Within DD-r²SCANH, LiBe(CO3)F (R3, No. 146) is found to have a calculated VBM–CBM gap of 11.55 eV.
Tl2PaUO6 (Fm-3m, No. 225) was studied in r²SCAN+U, where its E_form equals -2.89 eV atom⁻¹.
Within PET-OMat-S (machine-learned potential), Ca2Mg2As2IBr (Pmm2, No. 25) (superlattice with 2/2 periodicity) is found to have an E_form of -1.00 eV atom⁻¹.
Within PBEsol+D3(BJ), Li3As (P6_3/mmc, No. 194) (uniaxial [0001] strain of +3%) is found to have a cell volume per atom of 15.0 Å³ per atom. When unstrained Li3As (P63/mmc) is measured, the volume is 16.27 Å³/atom (diffraction).
Within HSE06, Ba2WO5 (P4mm, No. 99) is found to have a calculated minimum vertical gap between the valence and conduction bands of 4.72 eV. Measurements on Ba2WO5 (Pnma) find a band gap of 3.9 eV (powder, UV-vis diffuse reflectance).
MgS (P3m1, No. 156) ((0001) in-plane biaxial strain of +1%) was studied in PBEsol+D3(BJ), where its cell volume per atom equals 22.7 Å³ per atom. In the lab, unstrained MgS (Fm-3m) shows a volume of 17.61 Å³/atom (diffraction).
ErSc3O6 (I2_12_12_1, No. 24) was studied in HSE06 (remark: 4f levels left out), where its calculated VBM–CBM gap equals 5.80 eV.
Within r²SCAN+rVV10, Cs2Po (P4_2/mnm, No. 136) is found to have a magnetization M of 0.00 μ_B/atom.
Zr2MoTc3 (R-3m, No. 166) was studied in PBEsol, where its cell volume per atom equals 16.9 Å³ per atom.
Within r2SCAN, YPt5 (P6/mmm, No. 191) is found to have a cell volume per atom of 18.0 Å³ per atom.
Within r²SCAN+D3, NH4CdCl3-type SrHfSe3 is found to have a cell volume per atom of 25.4 Å³ per atom.
Within PBE, Cu4S5 (P6_3/mmc, No. 194) is found to have a crystal density of 4.38 g cm⁻³, an energy relative to competing phases of 26 meV per atom, a cohesive energy of 3.42 eV atom⁻¹ and a density of states at the Fermi level of 0.37 per eV per atom.